{"formula": "CsCdYF6", "sg": "P312", "case": "lattice fixed to that of RbCdYF6", "xc": "DFT (PBEsol)", "frequency of the lowest Γ-point optical mode (negative values denote imaginary frequencies) [1/cm]": 40.80, "average electronic part of the relative permittivity": 2.178, "direction-averaged n(0)": 1.476, "double refraction (n_e − n_o)": -0.053}
{"formula": "InHCl", "sg": "I4/mmm", "xc": "DFT-LDA", "average volume per atom [Å^3/atom]": 21.7}
{"formula": "Ca2SeS", "sg": "R-3m", "case": "600 K", "xc": "r2SCAN meta-GGA", "ω at 50% κ_ph accumulation (100 nm grains) [1/cm]": 97, "ω at 90% κ_ph accumulation (100 nm grains) [1/cm]": 181}
{"formula": "Sb8Se3S9", "sg": "P-1", "case": "vacant selenium site, 2i Wyckoff site with reduced coordinates (0.27, 0.3, 0.29)", "xc": "DD-RSH-CAM", "remark": "further charges may be stable", "(0/2+) charge transition level above the VBM [eV]": 1.03, "(0/2+) charge transition level below the CBM [eV]": 0.62}
{"formula": "La12Ni23Rh36Be", "sg": "P-6m2", "xc": "r2SCAN meta-GGA", "mass density [g cm⁻³]": 9.73, "energy relative to competing phases [meV atom⁻¹]": 15, "cohesive energy E_c [eV/atom]": 5.28, "total DOS at the Fermi energy [per eV per atom]": 0.90}
{"formula": "La2Sc3Ge4", "sg": "P21/c", "xc": "r2SCAN meta-GGA", "Ge 4s PDOS per atom integrated over occupied states": 1.4, "centroid of the occupied Ge 4s PDOS (E_F = 0) [eV]": -8.25, "Ge 4p PDOS per atom integrated over occupied states": 3.1, "centroid of the occupied Ge 4p PDOS (E_F = 0) [eV]": -2.14}
{"formula": "Cs3Ga2F9", "sg": "P63/mmc", "xc": "r2SCAN meta-GGA", "m_h (∥ ab) [m_0]": 20, "hole effective mass along the c axis [m_0]": 9.5}
{"formula": "NaSn2(PO4)3", "sg": "R-3c", "case": "interstitial oxygen, in the growth limit that most favours this defect", "xc": "r²SCAN with HSE06 band edges", "remark": "further charges may be stable", "defect formation enthalpy with the Fermi energy at midgap [eV]": 3.25}
{"formula": "SrCa3Ag", "sg": "Pm-3m", "xc": "r²SCAN+rVV10", "remark": "doubtful", "near-Fermi-level density of states (DOS, window half-width ≈ 0.2 eV) [states/eV per atom]": 1.074}
{"formula": "Gd7Ti8O26", "sg": "P1", "xc": "r²SCAN+U", "elastic constant C45 [GPa]": -3.6, "elastic constant C46 [GPa]": 4.7, "elastic constant C56 [GPa]": -3.0}
{"formula": "Pb2MgSnSe4", "sg": "P2/m", "xc": "r2SCAN meta-GGA", "remark": "without LO-TO splitting", "ω_max(Γ) [1/cm]": 181}
{"formula": "CsCuS", "sg": "Cmcm", "xc": "r²SCAN+rVV10", "gravimetric heat capacity at constant volume (298 K) [J/g·K]": 0.308}
{"formula": "LiGeTaO5", "sg": "P21/c", "xc": "r2SCAN meta-GGA", "energy above hull (E_hull) [meV atom⁻¹]": 5, "cohesive energy E_c [eV/atom]": 5.97, "mass density [g cm⁻³]": 5.63, "formation energy per atom including spin-orbit coupling [eV/atom]": -2.516}
{"formula": "pyrite-type silicon diphosphide", "sg": "Pa-3", "xc": "DFT (PBE)", "calculated E_g [eV]": 0.00, "measured": "SiP2 (Pnma): optical gap = 2.06 eV (5.5 K, A-exciton photoluminescence)"}
{"formula": "NaNiAlF6", "sg": "P42nm", "xc": "r²SCAN+U", "energy above hull (E_hull) [meV atom⁻¹]": 27, "mass density [g cm⁻³]": 3.69}
{"formula": "V6N", "sg": "P-31m", "xc": "r2SCAN meta-GGA", "near-Fermi-level density of states (DOS, window half-width ≈ 0.2 eV) [states/eV per atom]": 1.277}
{"formula": "C49 TiSi2", "sg": "Cmcm", "case": "at 600 K", "xc": "r2SCAN meta-GGA", "κ-weighted median phonon group velocity for transport along the least conductive direction [km s⁻¹]": 3.2, "median relaxation time of heat-carrying phonons along the lowest-κ direction [ps]": 4.2}
{"formula": "La2Y2Mg", "sg": "C2/m", "xc": "r2SCAN meta-GGA", "ε_2 at 3 eV excluding the intraband (Drude) term": 8.4, "ε_2 at 5 eV excluding the intraband (Drude) term": 3.3}
{"formula": "YAl2Si2", "sg": "P-3m1", "case": "Al_i migration, path: the easiest that leads in all three directions", "xc": "r²SCAN on a learned potential's paths", "migration energy for three-dimensional diffusion [eV]": 3.23}
{"formula": "Mn2TiS6", "sg": "C2/m", "xc": "r²SCAN+rVV10", "hole effective mass along a direction 25° from [101] [m_0]": 0.26, "effective hole mass parallel to b [m_0]": 0.44, "hole effective mass along a direction 15° from [10−1] [m_0]": 8.2}
{"formula": "ZrTi3Cu2", "sg": "P4mm", "xc": "r2SCAN meta-GGA", "partial DOS of Zr 4d states at E_F per eV and Zr atom": 0.40, "partial DOS of Ti 3d states at E_F per eV and Ti atom": 0.49, "partial DOS of Cu 3d states at E_F per eV and Cu atom": 0.065}
{"formula": "wurtzite boron phosphide", "case": "manganese substituting for boron, 1 out of 36", "xc": "r²SCAN+rVV10", "total spin magnetic moment of the cell [μB]": 4, "highest spin moment of any atom [μB]": 3.240}
{"formula": "BaZrGeO5", "sg": "C2/c", "xc": "r2SCAN meta-GGA", "ΔE_f [eV/atom]": -2.95}
{"formula": "BiCoO3", "sg": "Pnma", "xc": "r²SCAN+U", "elastic constant C11 [GPa]": 253, "elastic constant C12 [GPa]": 129, "elastic constant C13 [GPa]": 123, "elastic constant C22 [GPa]": 244, "elastic constant C23 [GPa]": 112, "elastic constant C33 [GPa]": 254}
{"formula": "LaPdGaAl2", "case": "(100)-oriented film, t_film ≈ 9 Å, surface ∥ parent {100}_tet, In replacing the outermost Al", "xc": "HSE06 hybrid DFT", "vacuum work function [eV]": 4.10}
{"formula": "Fe6Zn2C", "sg": "P4/mmm", "xc": "r2SCAN meta-GGA", "volume dependence of the magnetic moment, ∂ln m/∂ln V": 0.95, "inverse volume compressibility [GPa]": 152}
{"formula": "TiMoN2", "sg": "P-6", "xc": "DFT (PBEsol)", "frequency of the lowest Γ-point optical mode (negative values denote imaginary frequencies) [1/cm]": 212.3, "phonon-induced electrical resistivity parallel to the basal plane at 300 K [uOhm cm]": 25.36, "phonon-limited electrical resistivity ρ_c at 300 K [uOhm cm]": 46.36, "electron-phonon mass enhancement parameter λ": 0.154, "electronic mean free path at T = 300 K [nm]": 12.72}
{"formula": "Pb3CdS4", "sg": "P4/mmm", "xc": "revTPSS", "remark": "doubtful: the gap is so narrow that the bands may be inverted", "m_e* [m_0]": 0.34}
{"formula": "hexagonal samarium trihydride", "sg": "P-3c1", "xc": "r2SCAN meta-GGA", "⟨q_Bader⟩(Sm) [e]": 1.88, "⟨q_Bader⟩(H) [e]": -0.63}
{"formula": "SrLaAu3", "sg": "Cmcm", "case": "(010) surface", "xc": "r2SCAN meta-GGA", "E_surf [J m⁻²]": 0.74}
{"formula": "R-3m PdCoO2(01-12) on Fm-3m CaO(100), fit 2", "xc": "r²SCAN+rVV10", "remark": "this method failed a lab check: work of separation", "ideal work of separation (W_sep) [J m⁻²]": 0.709}
{"formula": "Ni4Pt3", "sg": "Immm", "xc": "r2SCAN meta-GGA", "partial DOS of Ni 3d states at E_F per eV and Ni atom": 1.25, "partial DOS of Pt 5d states at E_F per eV and Pt atom": 0.53}